DFT results

monoclinic Ca2Au2Al3 (C2/m) was studied in r2SCAN meta-GGA, where its elastic constant C46 equals -1.5 GPa.

tetragonal Al3P2As (I-4m2) was studied in HLE16, where its calculated minimum direct band gap equals 2.959 eV.

Within r2SCAN+rVV10, a (30-34) slab of hexagonal La3MgBi5 (P6_3/mcm) is found to have a surface energy γ of 0.8 J/m².

Within AM05, orthorhombic MgPb2ZnTe4 (Pmm2) is found to have an E_form of -0.3 eV per atom.

amorphous As14Sn11Te75 was studied in r2SCAN+rVV10 (remark: a learned potential made the glass; this method failed its lab check; its conductivities tend to be low), where its diffuson thermal conductivity (Allen-Feldman) at 300 K equals 0.143 W/m-K and its thermal diffusivity α at 300 K equals 0.122 mm²/s.

graftonite-type Fe3(PO4)2 was studied in r2SCAN+U, where its Fe 3d orbital occupancy per atom equals 6.2, its occupied Fe 3d band centre relative to the VBM equals -3.26 eV, its P 3p orbital occupancy per atom equals 1.0, its occupied P 3p band centre relative to the VBM equals -6.74 eV, its O 2p orbital occupancy per atom equals 5.1 and its occupied O 2p band centre relative to the VBM equals -4.53 eV.

Within r2SCAN+rVV10, monoclinic C17H15BrO4 (Pc) is found to have an E above hull of 222 meV/atom, a cohesive energy per atom of 5.05 eV per atom and a crystallographic density Dx of 1.65 g cm⁻³.

Within r2SCAN meta-GGA, a (100) slab of tetragonal Ni9Ge (P4/mmm) is found to have a surface energy γ of 2.4 J/m².

hexagonal PbTe (P6_3/mmc) was studied in HSE06 hybrid DFT, where its calculated E_gap equals 0.4 eV. As measured, PbTe (rock salt, Fm-3m) has a band gap of 0.19 eV (4 K, earlier experiment).

Within r2SCAN+U, rhombohedral Mn2Ti3Nb(PO4)6 (R3) is found to have a ratio of bulk modulus to shear modulus of 2.55, a longitudinal speed of sound of 7.79 km/s, a transverse sound velocity of 3.95 km/s, an average elastic wave velocity vm of 4.43 km/s, a TD of 564 K and a κL,min of 1.6 W/m-K.

Ba2PbPuO6 (Fm-3m) was studied in r2SCAN meta-GGA, where its E above hull equals 70 meV/atom, its cohesive energy per atom equals 5.33 eV per atom, its crystallographic density Dx equals 8.33 g cm⁻³ and its formation energy with SOC equals -2.619 eV per atom.

Within r2SCAN meta-GGA, Ti2CrB2 (P4/mbm) is found to have a Ti 3d projected DOS at the Fermi level (states/eV per Ti atom) of 0.45, a Cr 3d projected DOS at the Fermi level (states/eV per Cr atom) of 0.93 and a B 2p projected DOS at the Fermi level (states/eV per B atom) of 0.067.

Within r2SCAN+U, triclinic CrP4O12 (P-1) is found to have a slope of ln(magnetic moment) vs. ln(volume) of 0.20 and an inverse volume compressibility of 27.9 GPa.

Within r2SCAN meta-GGA, orthorhombic NaOsO3 (Pnma) (temperature: 300 K) is found to have a phonon thermal conductivity of 9.5 W/m-K, a κL (isotopically pure) of 9.6 W/m-K, a κ_lat (grain size 100 nm) of 6.9 W/m-K, a lattice thermal diffusivity αL of 3.2 mm²/s, a CV of 3.01 MJ/(m³ K) and a Cv-weighted anharmonic phonon linewidth as % of frequency of 1.6.

Within r2SCAN meta-GGA, monoclinic CrAmOS2 (C2/m) is found to have an electron effective mass mn* (density of states) of 5.2 m₀, a CB effective density of states at 300 K of 3e+20 per cm³, an energy distance to the next-lowest conduction band with the same spin orientation of 0.02 eV, an energy separation to the opposite-spin conduction band minimum of 0.73 eV, a hole mass of 3.2 m₀ and a DOS effective mass m*_DOS (holes) of 3.3 m₀.

monoclinic Y4AgTeSe2 (P2/m) was studied in r2SCAN+rVV10, where its resistivity–mean free path product along the worst axis equals 28.5 ×10⁻¹⁶ Ω m².

orthorhombic GaNb4Te6Se2 (Imm2) was studied in r2SCAN+rVV10, where its mean Bader charge on gallium atoms equals 0.67 e, its mean Bader charge on niobium atoms equals 1.22 e, its mean Bader charge on tellurium atoms equals -0.64 e and its mean Bader charge on selenium atoms equals -0.85 e.

Within r2SCAN+rVV10 with HSE06 band edges, a H_{i} center in orthorhombic AgAlTeSe (I2_12_12_1) (Δμ at the growth limit of lowest defect ΔHf) is found to have a defect formation energy at mid-gap of 1.76 eV.

Within r2SCAN meta-GGA, Ba2LuSbO6 (Fm-3m) is found to have a vibrational free energy F_vib at T = 50 K of 54 meV/atom, a vibrational free energy F_vib at T = 100 K of 52 meV/atom, a vibrational free energy F_vib at T = 200 K of 39 meV/atom, a vibrational free energy F_vib at T = 298 K of 17 meV/atom, a vibrational free energy F_vib at T = 600 K of -87 meV/atom and a vibrational free energy F_vib at T = 1000 K of -282 meV/atom.

A (010) slab of monoclinic PtNi3 (C2/m) (7.8 Å thick film) was studied in MEAM (force field), where its surface energy γ equals 1.9 J/m².

Sc6GeSe3S2 (C2/m) was studied in r2SCAN meta-GGA, where its reflectance at 450 nm equals 30 %, its reflectance at 550 nm equals 30 %, its reflectance at 633 nm equals 25 % and its reflectance at 650 nm equals 25 %.

hexagonal V2Rh2GaAl (P-6m2) was studied in HSE06 hybrid DFT, where its calculated E_gap equals 0.0 eV.

orthorhombic Th2O(PO4)2 (Cmce) was studied in r2SCAN meta-GGA, where its Vzz at the Th nucleus equals -25.0 ×10²¹ V/m², its EFG asymmetry parameter η at the Th site equals 0.16, its Th quadrupolar coupling constant CQ (absolute value) equals 1879 MHz, its maximum thorium nuclear quadrupole resonance (NQR) frequency equals 561 MHz, its Vzz at the P nucleus equals 2.16 ×10²¹ V/m² and its EFG asymmetry parameter η at the P site equals 0.63.

tetragonal LaIrPdSn2 (P4/nmm) was studied in r2SCAN meta-GGA, where its Pd 4d orbital occupancy per atom equals 9.3, its palladium 4d band centre (filled states only, Fermi level at zero) equals -3.54 eV, its Sn 5s orbital occupancy per atom equals 1.3, its tin 5s band centre (filled states only, Fermi level at zero) equals -7.94 eV, its Sn 5p orbital occupancy per atom equals 2.7 and its tin 5p band centre (filled states only, Fermi level at zero) equals -3.28 eV.

Within HSE06 hybrid DFT, stannite Cu2HgGeS4 (-1% [100] uniaxial strain) is found to have a lattice parameter c of 10.64 angstrom, a crystallographic density Dx of 5.449 g cm⁻³, an average nearest-neighbor distance of 2.301 angstrom, a shortest Cu nearest-neighbour distance of 2.327 angstrom, a longest Cu bond length in the first coordination shell of 2.328 angstrom and a mean strain normal to the load axis of 0.395 %. Experiment gives unstrained Cu2HgGeS4 (I-42m) a = 5.487, c = 10.542 Å (diffraction). Experiment gives unstrained Cu2HgGeS4 (tetragonal, low-temperature modification, I-42m) a density of 5.5339 g/cm³ (X-ray density).

Within r2SCAN meta-GGA, hexagonal MoO3 (P6_3) is found to have an incompressibility of 43 GPa.

The (001) surface of Fe6CoAu2 (P4/nmm) was studied in r2SCAN meta-GGA, where its r²SCAN adsorption energy of F equals 0.82 eV.

SrCuSn (Imm2) was studied in r2SCAN meta-GGA, where its first-neighbor distance r(Cu–Sn) equals 2.72 angstrom, its first-neighbor distance r(Sr–Cu) equals 3.18 angstrom and its first-neighbor distance r(Sr–Sn) equals 3.28 angstrom.

Within r2SCAN meta-GGA, CsK2Ho(PO4)2 (P-3m1) is found to have a ratio of bulk modulus to shear modulus of 1.79, a longitudinal speed of sound of 5.05 km/s, a transverse sound velocity of 2.86 km/s, an average elastic wave velocity vm of 3.18 km/s, a TD of 378 K and a κL,min of 0.95 W/m-K.

Ca4AgO5 (I4/m) was studied in r2SCAN meta-GGA, where its reflectance difference between polarizations at 633 nm equals 8 points, its ⟨ε2^inter⟩ (λ = 800–2500 nm) equals 1.3, its mean absorption cross section per unit volume of a small sphere in water at wavelengths from 700 to 1350 nm equals 17.9 μm² per μm³ and its mean absorption cross section per unit volume of a small sphere in water at wavelengths from 400 to 700 nm equals 9.0 μm² per μm³.

orthorhombic YMg2Zn4 (Immm) was studied in r2SCAN meta-GGA, where its ratio of absorption cross-section to particle volume for a small sphere suspended in water at wavelengths of 400 to 700 nm equals 16 μm²/μm³ and its ratio of absorption cross-section to particle volume for a small sphere suspended in water at wavelengths of 700 to 1350 nm equals 3.4 μm²/μm³.

monoclinic Cs3ScSe3 (C2/m) was studied in r2SCAN meta-GGA, where its crystallographic density Dx equals 3.80 g cm⁻³, its decomposition energy (negative if stable) equals -54 meV/atom and its cohesive energy per atom equals 3.61 eV per atom.